Computed values

## 1T-TiSe2 [P-3m1]
r2SCAN, from the Fermi surface results
mean plasma frequency in r2SCAN: 1.95 eV
experimental value: plasma energy = 0.992 eV (single crystal, in the basal plane, 300 K, Drude-Lorentz fit to infrared reflectance)

## Ca4Zn2Te3 [P-3m1]
r2SCAN, from the Fermi surface results
mean plasma frequency in r2SCAN: 2.23 eV